First-principles data

When NiCu2CsCl8 [P-3] is calculated with HSE06, the calculated gap of one spin is 4.03 eV.

When Zn3Rh4Nb [P4/mmm] is calculated with r2SCAN, the interband ε2 (0.5 eV) is 34, the interband ε2 (0.75 eV) is 31, the interband ε2 (1 eV) is 26, the interband ε2 (1.25 eV) is 27, the interband ε2 (1.5 eV) is 26 and the interband ε2 (2 eV) is 24.

Experiment gives YAl3(BO3)4 (R32) a volume of 9.03 Å³/atom (diffraction). When YAB (YAl3(BO3)4) [R32] is calculated with MS2, the volume is 9 Å³ per atom.

When K4SnSiS6 [P1] is calculated with r2SCAN+rVV10, the formation energy is -1.2 eV per atom.